Crystal; Space group; observed; Functional; Calculated Eg^dir [eV]; Calculated electronic band gap Eg with SOC included [eV]
C18H10Cl2O2S2; P-1; optical gap 2.08 eV (295 K, optical spectroscopy); HSE; 2.01; 1.99